Computed values

formula, space group, system, measured, theory, remark, result
Ti2Mn2Ir2GaAl, C222, -, -, r2SCAN meta-GGA, -, nearest neighbours (Ir–Al) 2.64 Å; nearest neighbours (Ti–Ir) 2.64 Å; nearest neighbours (Mn–Ga) 2.65 Å; nearest neighbours (Ti–Mn) 2.65 Å
NaPb2NpTe4, "P2/m, No. 10", -, -, r2SCAN+rVV10, -, "sizes of spin moments (with spin-orbit coupling, Np) 3.71 μB"
trigonal tripotassium sodium diselenate, -, -, -, r2SCAN meta-GGA, -, mean Bader charge (K) 0.88 e; mean Bader charge (Na) 0.90 e; mean Bader charge (Se) 2.95 e; mean Bader charge (O) -1.18 e
LaCuOTe, P4/nmm, -, "a = 4.181, c = 9.342 Å (Rietveld refinement of powder diffraction)", GGA-PBE, -, lattice constant a 4.189 Å; lattice constant c 9.431 Å
C7H7FN2S, "P21/c, No. 14", -, -, r2SCAN+rVV10, -, calculated least direct gap 3.68 eV
L11 silver antimony ditelluride, -, -, -, r2SCAN+rVV10, -, field gradient Vzz (Te) 1.10 ×10²¹ V/m²; field gradient's asymmetry (Te) 0.00
Cr2Br7Cl, "Cm, No. 8", at the lattice parameters of Mo2Br7Cl, -, HSE06 hybrid DFT, -, net moment 0.40 μB/atom
Pb3In2O5Se, "P4/mmm, No. 123", -, -, DFT-LDA, doubtful: it includes the strain energy of another functional's geometry, energy of formation -1.25 eV/atom